{"compound": "Sn7S5Se2", "space_group": "C2/m, monoclinic", "method": "DFT (LDA)", "remark": "doubtful: it includes the strain energy of another functional's geometry", "enthalpy of formation [eV/atom]": -0.4}
{"compound": "Ta3N5", "space_group": "Cmcm", "expt.": "formation enthalpy -849.8 kJ/mol, or -1.101 eV/atom (powder, high-temperature oxide melt drop solution calorimetry)", "method": "r2SCAN0", "enthalpy of formation [eV/atom]": -1.3}
{"compound": "titanium(II) oxide (TiO)", "space_group": "F-43m, cubic", "expt.": "TiO (phase not stated): formation enthalpy -519.7 kJ/mol (298 K)", "method": "DFT (r2SCAN)", "enthalpy of formation [eV/atom]": -2.4}
{"compound": "YTa3O9", "space_group": "Pnma, orthorhombic", "method": "DFT (r2SCAN)", "enthalpy of formation [eV/atom]": -3.3}